Experimental results

By experiment, one obtains for Rh (cubic close packed, Fm-3m, 4 atoms per cell, electrolytically deposited) a conventional cell volume of 54.87 Å³. Measurements on Zn2GeO4 (R-3, hexagonal axes, Z = 18, undoped, XRD Rietveld refinement) yield a conventional cell volume of 1671 Å³. Measurements on ErCuAl (P-62m, Z = 3, 296 K, X-ray diffraction) yield a conventional cell volume of 169.3 Å³. Measurements on PrBi (NaCl type, Fm-3m, Z = 4) yield a conventional cell volume of 270 Å³. By experiment, one obtains for Cu2H5C2SN5O5 (P21/c, 80 atoms per cell, 293 K, diffraction) a conventional cell volume of 775.6 Å³. By experiment, one obtains for Sr2CuO3 (Immm, 12 atoms per cell, diffraction) a conventional cell volume of 174.4 Å³. Measurements on MnBr2 (P-3m1, 3 atoms per cell) yield a conventional cell volume of 81.48 Å³. Measurements on C22H18Cl2N2Pd (P-1, 45 atoms per cell, 200 K, diffraction) yield a conventional cell volume of 499.9 Å³. Measurements on CCl2F2 (Fdd2, 40 atoms per cell, 1.5 K, powder neutron diffraction) yield a conventional cell volume of 776 Å³. By experiment, one obtains for LiCl (Fm-3m, 8 atoms per cell, diffraction) a conventional cell volume of 136 Å³. By experiment, one obtains for ZrSe2 (1T trigonal, P-3m1, 3 atoms per cell, powder X-ray diffraction refinement) a conventional cell volume of 75.47 Å³. Measurements on ZnSe2 (Pa-3, 12 atoms per cell) yield a conventional cell volume of 249.2 Å³. By experiment, one obtains for KBHC2F3 (P-1, Z = 6, 173 K, diffraction) a conventional cell volume of 640.7 Å³. Measurements on Si (face-centred cubic, Fd-3m, 8 atoms per cell) yield a conventional cell volume of 160.1 Å³. By experiment, one obtains for Re (hcp, P63/mmc, 2 atoms per cell, purer sample, X-ray diffraction) a conventional cell volume of 29.25 Å³. Measurements on Nd5Co19B6 (P6/mmm, 30 atoms per cell, diffraction) yield a conventional cell volume of 379.9 Å³.